Task: estimate the r2SCAN result for YCoAl5 [P4/mmm] (on the lattice of ScCoAl5).
Answer: average DOS within approximately ±0.2 eV of the Fermi level 0.246 states/eV per atom

Task: estimate the r2SCAN result for Ca3Zn2Sn4 [C2/m].
Answer: average partial charge on calcium by Bader partitioning 1.37 e, average partial charge on zinc by Bader partitioning -0.15 e and average partial charge on tin by Bader partitioning -0.95 e

Task: estimate the HSE06 result for Cs2MgTe2 [P-4m2].
Answer: computed direct band gap 2.07 eV

Q: What does r2SCAN give for ZnGa2Al [P4/mmm]?
A: The average Bader volume of Zn is 14.9 Å^3, the average Bader volume of Ga is 18.0 Å^3 and the average Bader volume of Al is 13.9 Å^3.

Q: What does MACE-MPA-0 (machine-learned potential) give for Ti2HfIr2CoAl2 [P-4m2]?
A: The K_0 is 165 GPa.

Task: estimate the r2SCAN+rVV10 with HSE06 band edges result for trigonal ZrS2(0001)/trigonal ThCu2P2(0001).
Answer: valence-band edge of ZrS2 above that of ThCu2P2 -0.85 eV and conduction-band edge of ZrS2 above that of ThCu2P2 0.48 eV

Task: estimate the r2SCAN + SOC result for Ag2GaAlTe4 [I-4].
Answer: valence-band split-off energy 0.66 eV, spin-orbit-induced spin splitting in the valence band 18 meV, spin-splitting coefficient α_VB 0.43 eV Å, energy separation of the spin-split conduction bands 0.00 meV and spin-splitting coefficient α for conduction electrons 0.06 eV Å

Task: estimate the PET-OMat-S (machine-learned potential) result for Pt2NiAl4 [R-3m].
Answer: minimum optical phonon frequency ω_min at the Γ point (imaginary modes negative) 76.83 1/cm

Q: What does r2SCAN give for Li11GeAs5 [Cm]?
A: The atomic volume is 16.5 A^3/atom.

Q: What does HSE06 + SOC give for HgCdS2 [R3m]?
A: The thermoelectric power of the undoped crystal parallel to the a axis at 600 K is -631 μV/K, the thermoelectric power of the undoped crystal parallel to the a axis at 900 K is -399 μV/K, the c-axis Seebeck coefficient α_c (undoped, T = 600 K) is -734 μV/K and the c-axis Seebeck coefficient α_c (undoped, T = 900 K) is -463 μV/K.

Q: What does r2SCAN give for Sr2Fe2Ge2C [C2/m]?
A: The C 2p orbital occupancy per atom is 3.5 and the DOS-weighted average of E − E_F over occupied C 2p states is -2.99 eV.

Task: estimate the r2SCAN result for the (10-10) surface of NiPo [P63/mmc] (10.8 Å film).
Answer: surface energy γ 0.51 J/m²

Task: estimate the r2SCAN+U result for SrMn3(P2O7)2 [P2_1/c].
Answer: atomic volume 12.3 A^3/atom
In the lab, it shows a volume of 12.17 Å³/atom (293 K, diffraction).

Task: estimate the r2SCAN+rVV10 with HSE06 band edges result for interstitial Cl (Cl_i) in Ca3AsCl3 [Pm-3m] (remark: further charges may be stable).
Answer: E(-1/0) - E_VBM 0.40 eV and E_CBM - E(-1/0) 2.33 eV

Task: estimate the r2SCAN with HSE06 band edges result for Na on Si's site in Si2ON2 [Cmc21].
Answer: E(-3/-2) - E_VBM 3.54 eV and E_CBM - E(-3/-2) 3.06 eV

Q: What does r2SCAN+rVV10 give for Bi2GeS4 [Pnma]?
A: The modulus of rigidity (G) is 16.8 GPa, the Young's modulus (Y) is 41.4 GPa, the Poisson ratio is 0.23, the ρ_calc is 5.98 g cm⁻³, the bulk modulus under hydrostatic loading is 21.2 GPa and the elastic anisotropy (universal index) is 1.1.

Task: estimate the r2SCAN+U+rVV10 result for RbBiNiCl6 [P312].
Answer: main component V_zz of the EFG tensor at Rb -2.57 ×10²¹ V/m², EFG asymmetry (Rb) 0.00, unsigned quadrupole coupling constant (QCC) of Rb 8.30 MHz, highest nuclear quadrupole resonance frequency of rubidium 4.15 MHz, main component V_zz of the EFG tensor at Bi 4.50 ×10²¹ V/m² and EFG asymmetry (Bi) 0.00

Q: What does r2SCAN+rVV10 give for Cs3Li2Br3Cl2 [I4/mmm]?
A: The Li–Br nearest-neighbor distance is 2.50 angstrom, the Li–Cl nearest-neighbor distance is 2.59 angstrom and the Cs–Br nearest-neighbor distance is 3.51 angstrom.

Task: estimate the HSE06 + SOC result for mobile electrons in TeSeO [P2_1/m].
Answer: (PF/τ)_max (300 K) 11 ×10¹⁰ W/(m K² s), (PF/τ)_max (600 K) 40 ×10¹⁰ W/(m K² s) and (PF/τ)_max (900 K) 78 ×10¹⁰ W/(m K² s)

Q: What does r2SCAN+rVV10 give for Y6GeTe2Se3 [C2/m]?
A: The DOS at the Fermi level (SOC included) is 0.39 per eV per atom.

Task: estimate the LDA (VWN) result for W6PtRh [P4/mmm].
Answer: average DOS within approximately ±0.2 eV of the Fermi level 0.905 states/eV per atom

Task: estimate the r2SCAN result for SrTeH6 [C2/m].
Answer: Γ-point frequency of the computational cell's topmost phonon branch 1641 1/cm

Q: What does r2SCAN give for SrRu2Si [P21/m]?
A: The formation energy per atom is -0.39 eV atom⁻¹.

Q: What does r2SCAN+rVV10 give for tetragonal CaHI(001) with a face-centered cubic Ag(100) overlayer (remark: this method failed a lab check: work of separation)?
A: The work of separation is 0.399 J/m².

Q: What does r2SCAN+U give for LaCe2O4I [P4/mmm]?
A: The energy separation between the spin-up and spin-down valence band maxima is 2.75 eV and the conduction band edge splitting ΔE_c between spin channels is 0.03 eV.

Q: What does r2SCAN shifted to the HSE06 gap give for ZnSeO4 [I-4]?
A: The real part of the refractive index at 589 nm with the electric field perpendicular to c is 1.64 and the refractive index at 589 nm for light polarized along c is 1.62.

Q: What does HSE06+D3 give for TlTiTaO5 [Pnma]?
A: The atomic volume is 14.7 A^3/atom.

Task: estimate the PET-OMat-S (machine-learned potential) result for Y2Ag2Cd3 [C2/m] (remark: without LO-TO splitting).
Answer: top zone-centre optical mode 155 1/cm

Q: What does r2SCAN give for Rb2CaH4 [I4/mmm]?
A: The frequency of the strongest IR mode is 474 1/cm, the integrated intensity of the strongest infrared absorption band is 3507 km/mol, the total intensity of the IR-active modes is 11024 km/mol and the maximum polar LO phonon wavenumber is 1231 1/cm.

Task: estimate the r2SCAN+rVV10 result for amorphous Ge15Se67Te18 (remark: a learned potential made the glass; this method failed its lab check; its conductivities tend to be low).
Answer: AF thermal conductivity at 600 K 0.127 W/(m K)

Q: What does r2SCAN give for WMn2B4 [Immm]?
A: The atomic volume is 8.5 A^3/atom.

Task: estimate the r2SCAN result for CaMnCuC [P4/nmm].
Answer: average partial charge on calcium by Bader partitioning 1.37 e, average partial charge on manganese by Bader partitioning 0.78 e, average partial charge on copper by Bader partitioning -0.55 e and average partial charge on carbon by Bader partitioning -1.61 e